C18H14O3 [No. 2]; r2SCAN+rVV10; hole effective mass m_h* at 8° to the [01−1] axis: 4.4 m₀; hole effective mass m_h* at 19° to the [011] axis: 10 m₀; hole effective mass at 11° from the a axis: 32 m₀
BaCu2In [No. 194]; r2SCAN; ⟨q_Bader⟩(Ba): 1.20 e; ⟨q_Bader⟩(Cu): -0.45 e; ⟨q_Bader⟩(In): -0.31 e
Cu3SF2 [No. 44]; r2SCAN; electric field gradient V_zz at S: 4.11 ×10²¹ V/m²; (V_xx − V_yy)/V_zz at the S site: 0.05; absolute value of eQV_zz/h at the sulfur nucleus: 6.90 MHz; highest pure quadrupole resonance frequency of sulfur: 3.45 MHz; electric field gradient V_zz at F: 1.76 ×10²¹ V/m²; (V_xx − V_yy)/V_zz at the F site: 0.70
Zn3In2Se6 [No. 146], V_{In}, 3a site at (0, 0, 0.5); r2SCAN+rVV10 with HSE06 band edges (remark: further charges may be stable); zero-phonon energy for electron capture at a centre of charge 0: 1.37 eV; lattice relaxation energy for electron capture by the 0 charge state: 0.30 eV; average phonon energy for electron capture in charge state 0: 20 meV; lower-bound estimate of the Huang–Rhys parameter S for electron trapping in charge state 0: 15.3; classical electron capture barrier ΔE_b (initial charge 0): 0.95 eV; emission maximum assuming radiative electron capture by a center of charge 0: 1.07 eV
Ta3B2P [No. 194]; r2SCAN; E_f: -0.85 eV atom⁻¹
orthorhombic beryllium silicon nitride; r2SCAN; electron density-of-states effective mass: 0.78 m₀; effective conduction band density of states (300 K): 1.7e+19 cm^-3; energy difference between the first and second conduction bands: 0.22 eV; effective hole mass: 1.6 m₀; m_dh*: 2.5 m₀; 300 K effective density of valence-band states N_V: 9.7e+19 cm^-3
K3Ta2BiO9 [No. 164], W_{Ta}, 1 in every 4 substituted; LAK; calculated maximum gap around the Fermi energy: 0.569 eV; calculated electronic gap between occupied and empty levels: 0.061 eV
LaScGa3 [No. 63]; r2SCAN; plasma frequency ω_p: 2.73 eV; √⟨v_F²⟩: 4.13 ×10⁵ m/s; interconnect figure of merit ρλ: 27.9 ×10⁻¹⁶ Ω m²; plasma frequency along the direction where it is lowest: 1.75 eV; maximum Drude plasma frequency: 3.41 eV; ρλ product along the best axis: 18.3 ×10⁻¹⁶ Ω m²
KBaCuH4 [P21/m]; r2SCAN; ΔE_hull: 0.0 meV per atom; E_coh: 2.70 eV atom⁻¹; volumetric mass density: 3.15 g/cc
InAl2P2Sb [No. 119]; PET-OMat-S (machine-learned potential); lowest zone-center optical phonon frequency (negative if imaginary): 67.95 1/cm
Dy2Ni2Al [No. 71], (001)-oriented surface, outermost layer Dy, subsurface Ni2Al; r2SCAN; Δz of surface Dy (positive away from the slab center): -0.17 Å
amorphous 74ZrO2·26SiO2; r2SCAN (remark: a learned potential made the glass); static dielectric constant: 16.616
zircon-type ZrSiO4, Hf_{Zr}, 1 in every 8 substituted; vdW-DF3-opt1; calculated maximum gap around the Fermi energy: 4.702 eV; calculated electronic gap between occupied and empty levels: 4.702 eV; vs measured: undoped ZrSiO4 (I41/amd): band gap = 7.1 eV (estimate from synchrotron-excited luminescence spectra)
Ca2LaGeN [No. 123]; r2SCAN; 5d-projected electron count per La site in the occupied bands: 2.0; normalized first moment of the occupied La 5d projected density of states about E_F: -2.17 eV; 4f-projected electron count per La site in the occupied bands: 0.2; normalized first moment of the occupied La 4f projected density of states about E_F: -1.76 eV; 4s-projected electron count per Ge site in the occupied bands: 1.6; normalized first moment of the occupied Ge 4s projected density of states about E_F: -7.60 eV
BaAgInSe3 [No. 11], conduction electrons; r2SCAN+SOC (remark: The undoped crystal's own electrons and holes change the coefficient by 10 μV/K or more up to 10¹⁸ per cm³ at 900 K, and the second set's often at heavier doping and lower temperature too. Those values hang on the gap, and on giving electrons and holes the same relaxation time. r2SCAN usually makes a gap too narrow. HSE06 gives these bands a gap of 1.30 eV); Seebeck coefficient α for a doping density of 1e+18/cm³ at 300 K: -278 μV K⁻¹; Seebeck coefficient α for a doping density of 1e+19/cm³ at 300 K: -112 μV K⁻¹; Seebeck coefficient α for a doping density of 1e+20/cm³ at 300 K: -72 μV K⁻¹; Seebeck coefficient α for a doping density of 1e+21/cm³ at 300 K: -40 μV K⁻¹
V2W7 [No. 164]; r2SCAN; ⟨q_Bader⟩(V): 0.88 e; ⟨q_Bader⟩(W): -0.25 e
AsP3 [Cm]; r2SCAN+rVV10 (remark: without LO-TO splitting); top zone-centre optical mode: 501 1/cm
Ba4Bi3ScO12 [Im-3m]; r2SCAN; 3d-projected electron count per Sc site in the occupied bands: 1.2; normalized first moment of the occupied Sc 3d projected density of states about E_F: -3.46 eV; 2p-projected electron count per O site in the occupied bands: 5.1; normalized first moment of the occupied O 2p projected density of states about E_F: -3.18 eV
scandium(III) sulfide (Sc2S3) [No. 148], (10-11)-oriented surface, outermost layer a half-occupied layer of Sc, subsurface S and S, from the bulk band edges; r2SCAN; E_vac − E_VBM: 5.86 eV
SrCuTeF [No. 129], -1.2% strain applied along the [100] axis; r2SCANh; calculated band-gap energy: 2.50 eV
YF3(010) covered by CuAlS2(110); r2SCAN+rVV10; separation work: 0.58 J m-2; shortest interfacial contact distance: 1.72 Å; dipole-induced potential shift at the interface: 0.90 eV
ordered In0.2Al0.8P0.4As0.6 [No. 160]; PBEsol; lowest zone-center optical phonon frequency (negative if imaginary): 40.74 1/cm; average lattice thermal conductivity at 300 K: 21.25 W/mK; κ_L (⊥ c, 300 K): 27.78 W/mK; average lattice thermal conductivity of the isotopically pure crystal at 300 K: 21.26 W/mK
Tb7FeI12 [No. 148]; r2SCAN+rVV10; incompressibility: 22 GPa
BaCu2Ga5 [Immm]; r2SCAN; C11: 109 GPa; C12: 54.0 GPa; C13: 36.1 GPa; C22: 152 GPa; C23: 28.3 GPa; C33: 113 GPa
Remeika phase Pr3Co4Sn13; r2SCAN; shortest Co–Sn distance: 2.61 Å; Sn–Sn nearest-neighbor distance: 3.03 Å; shortest Pr–Sn distance: 3.32 Å
Sr2Pt4SnBi3 [No. 115]; r2SCAN+rVV10; Sr 4d partial density of states at the Fermi level per eV per Sr atom: 0.46; Pt 5d partial density of states at the Fermi level per eV per Pt atom: 0.40; Sn 5s partial density of states at the Fermi level per eV per Sn atom: 0.15; Sn 5p partial density of states at the Fermi level per eV per Sn atom: 0.49; Bi 6s partial density of states at the Fermi level per eV per Bi atom: 0.080; Bi 6p partial density of states at the Fermi level per eV per Bi atom: 0.52
ordered Hf0.75Ti0.25S2, nanosheet, biaxially strained in plane by +1.5%; PBEsol; EA: 5.59 eV
C10H6N2Se2 [No. 2]; r2SCANh; calculated band-gap energy: 0.82 eV
Y2OCl3 [No. 12]; r2SCAN+rVV10 shifted to the HSE06 gap; real part of the refractive index at 589 nm with the electric field 3° off the a axis: 1.52; RI at 589 nm (along b): 2.52; refractive index approximately perpendicular to (001) at a wavelength of 589 nm: 2.56
TlDySe2 [No. 166]; r2SCAN+SOC; undoped Seebeck coefficient at 900 K in the density-of-states scattering model: 757 μV K⁻¹
cadmium metagermanate perovskite [No. 62], (001)-oriented surface, 10.5 Å thick film; PBEsol; surface EA: 5.63 eV
Na3AcBi2Se6 [No. 12]; r2SCAN+rVV10; ⟨q_Bader⟩(Na): 0.86 e; ⟨q_Bader⟩(Bi): 1.18 e; ⟨q_Bader⟩(Ac): 1.99 e; ⟨q_Bader⟩(Se): -1.15 e